formula, symmetry, system, functional, volume [Å3/atom], measured
hexagonal manganese(II) selenide, P63mc, -, DFT-r2SCAN, 25, volume 24.70 Å³/atom (diffraction)
hexagonal NbSnS2Se2, P-6m2, 0.5 GPa, rVV10, 23, -
orthorhombic KAgO2, Pmmm, "biaxial ε_∥ = -3%, (001) plane", DFT-PBEsol, 15, -
hexagonal RuSi2Al6, P-62m, -, r2SCAN+SOC, 16, -
tetragonal Zr3Zn, P4/mmm, -, DFT-r2SCAN, 21, -
tetragonal Mn3Cu2As3, I4/mmm, -, DFT-r2SCAN, 16, -
trigonal InGaWO6, P-31c, -, DFT-PBEsol, 11, -
orthorhombic BaTeSe3, Pnma, -, r2SCAN+rVV10, 31, -
tetragonal Ag4Al3, I4mm, "biaxial ε_∥ = -1.2%, (001) plane", DFT-r2SCAN, 16, -
cubic Pt7Ni, Fm-3m, -, DFT-PBEsol, 15, -
tetragonal BaSrZr2O6, I4mm, -, DFT-HSE06, 14, -
hexagonal Mg2RuSi, P63/mmc, -, DFT-r2SCAN, 17, -
tetragonal Cs4BaSr3Bi4, I-42m, -, DFT-HSE06, 52, -
tetragonal vanadium diarsenide, I4/mmm, -, DFT (LDA), 15, -
monoclinic Ca2La3Ir2, C2/m, -, DFT-r2SCAN, 30, -
tetragonal Ga3Al2N5, I-4m2, 6 GPa, DFT-PBEsol, 11, -